formula	space group	system	method	remark	result	lab value
LaOs$_{2}$B$_{2}$(010)	Fddd, No. 70	B-terminated, with LaOs$_{2}$ beneath	DFT-r2SCAN	-	work function 3.96 eV	-
LaYCo$_{2}$Ge$_{2}$C	Cm, No. 8	-	DFT-r2SCAN	-	plasma frequency 2.34 eV; rms Fermi velocity 2.78 ×10⁵ m/s; resistivity times mean free path 27.4 ×10⁻¹⁶ Ω m²; lowest plasma frequency 1.86 eV; highest plasma frequency 2.61 eV; resistivity times mean free path along best axis 22.5 ×10⁻¹⁶ Ω m²	-
Ga$_{2}$Al$_{3}$O$_{8}$	C2/m, No. 12	(010) biaxial strain, ε = +2%	TASK	-	calculated band gap 0.00 eV	-
RhVO$_{4}$ (rhodium vanadate)	Cmcm, No. 63	(110) face, V-terminated, with O beneath, from the bulk band edges	DFT-HSE06	-	surface electron affinity 7.03 eV	-
Hf$_{5}$Bi$_{4}$	I4/m, No. 87	-	r2SCAN+rVV10	doubtful: it includes the strain energy of another functional's geometry	energy of formation -0.20 eV/atom	-
zinc-blende GaN	F-43m	Si on Ga's site, in the growth that favours it most	r2SCAN with HSE06 band edges	further charges may be stable	formation energy with Fermi level in mid gap -0.54 eV	-
ScRh$_{4}$Sn$_{2}$	R-3m, No. 166	-	DFT-r2SCAN	-	resistivity times mean free path along worst axis 32.2 ×10⁻¹⁶ Ω m²	-
C6H4N2O4	P21/c	-	r2SCAN+rVV10	-	electrons per atom (filled shells, C 2p) 2.8; band centre from the valence band top (filled shells, C 2p) -3.98 eV; electrons per atom (filled shells, H 1s) 0.7; band centre from the valence band top (filled shells, H 1s) -5.04 eV; electrons per atom (filled shells, O 2p) 4.4; band centre from the valence band top (filled shells, O 2p) -2.65 eV	-
HfTiW$_{4}$N$_{2}$	P4mm, No. 99	1/1 superlattice	DFT-r2SCAN	-	volume 13.4 Å³/atom	-
Ca$_{2}$LaPt$_{2}$PdGe$_{3}$	Amm2, No. 38	with the lattice vectors of Ca$_{2}$LaPt$_{2}$PdSn$_{3}$	DFT-PBEsol	-	elastic Debye temperature 178.4 K	-
Cs$_{2}$YbCl$_{4}$	I4/mmm, No. 139	under 3 GPa pressure	N12	-	lowest optical phonon at the zone centre (negative if imaginary) 44.14 cm⁻¹	-
glassy La$_{40}$O$_{60}$	-	N in an interstitial position (N$_{\mathrm{i}}$), mean of the individual site values	DFT-HSE06	this method failed its lab check; a learned potential made the glass	transition level above valence band (+1/-3) 2.51 eV; transition level below conduction band (+1/-3) 2.28 eV	-
Mg$_{2}$SSe	P-4m2, No. 115	uniaxially strained by +1.2% along [001]	DFT (LDA)	-	energy relative to the unstrained cell 0.273 meV/atom; uniaxial stress, positive in tension 0.323 GPa	-
SrMg$_{2}$N$_{2}$	P-3m1, No. 164	-	DFT-HSE06	-	net moment 0.00 μB/atom	-
Mg$_{2}$GeS$_{4}$	Pnma, No. 62	-	DFT-r2SCAN	-	bulk over shear modulus 1.81; longitudinal sound speed 5.92 km/s; transverse sound speed 3.34 km/s; mean sound speed 3.72 km/s; Debye temperature 404 K; minimum lattice thermal conductivity 0.93 W/(m K)	-
cinnabar-type mercury selenide	-	-	r2SCAN+rVV10	-	mean electron mass 0.49 m_e	HgSe (F-43m): electron mass 0.03 m_e (density-of-states)
Na$_{2}$B$_{29}$	Imm2, No. 44	-	DFT-r2SCAN	-	interband ε2 (0.5 eV) 16; interband ε2 (0.75 eV) 3.7; interband ε2 (1 eV) 2.4; interband ε2 (1.25 eV) 2.5; interband ε2 (1.5 eV) 2.3; interband ε2 (2 eV) 2.8	-
V$_{3}$Cr$_{2}$Ga	P4/mmm, No. 123	-	r2SCAN + spin-orbit coupling	-	magnetic anisotropy constant -0.37 MJ/m³; magnetic anisotropy energy -0.037 meV per magnetic atom	-
Lu$_{2}$MoO$_{6}$	C2/c, No. 15	-	DFT-r2SCAN	-	highest polar longitudinal frequency 880 cm-1	-
KAuH$_{3}$	I4/mmm, No. 139	-	DFT-r2SCAN	-	nearest neighbours (Au–H) 1.65 Å; nearest neighbours (K–H) 2.96 Å	-
C$_{22}$H$_{12}$S$_{2}$	P2$_{1}$, No. 4	under 6 GPa pressure	rVV10	-	mean electron mass 1.26 m_e	-
HfZr$_{2}$STe$_{5}$	Cm, No. 8	free-standing 2D crystal, 2-layer	r2SCAN+D3(BJ)	-	cleavage energy 0.35 J/m2	-
Zn2In2O5	R3m	(11-20) surface, ending in Zn2In2O5 over Zn2In2O5, from the bulk band edges	DFT-r2SCAN	-	surface ionization energy 6.05 eV	-
NiCu	Pmmn, No. 59	-	DFT-r2SCAN	metallic, and in good metals electrons carry most of the heat	bulk over shear modulus 2.78; longitudinal sound speed 5.51 km/s; transverse sound speed 2.72 km/s; mean sound speed 3.05 km/s; Debye temperature 410 K; minimum lattice thermal conductivity 1.2 W/(m K)	-
Sr$_{2}$ZnMoO$_{6}$	P2$_{1}$/c, No. 14	-	DFT-HSE06	-	calculated band gap 3.66 eV	Sr2ZnMoO6 (I4/m): band gap 2.7 eV (powder, diffuse reflectance)
Fe5Co3	Immm	-	DFT-r2SCAN	-	absorption of a small sphere in water (400 to 700 nm) 14 μm²/μm³; absorption of a small sphere in water (700 to 1350 nm) 6.0 μm²/μm³	-
TiGe2O4	P42/mbc	-	DFT-HSE06	-	calculated least direct gap 1.63 eV	-
Zr$_{2}$Co$_{3}$Ga	P6$_{3}$/mmc, No. 194	-	DFT-r2SCAN	-	states at the Fermi level 0.49 per eV per atom	-
LiH (lithium hydride)	Fm-3m, No. 225	substitutional Cd on the Li site (Cd$_{\mathrm{Li}}$), in the growth regime where the defect forms most readily	r2SCAN with HSE06 band edges	further charges may be stable	formation energy with Fermi level in mid gap 1.67 eV	-
ZrPdZnIn	F-43m, No. 216	-	DFT-r2SCAN	-	absorption of a small sphere in water (400 to 700 nm) 14 μm²/μm³; absorption of a small sphere in water (700 to 1350 nm) 5.0 μm²/μm³	-
Ta2O5	Pbam	(021) surface, ending in O over TaO, from the bulk band edges	DFT-HSE06	-	surface electron affinity 5.41 eV	Ta2O5 (phase not stated): surface electron affinity 3.2 eV
C$_{7}$H$_{5}$N$_{3}$O$_{2}$	P-1, No. 2	-	r2SCAN+rVV10	-	shear modulus 7.0 GPa; Young's modulus 18.3 GPa; Poisson ratio 0.30; density 1.60 g/cm³; hydrostatic bulk modulus 12.5 GPa; universal anisotropy index 9.1	-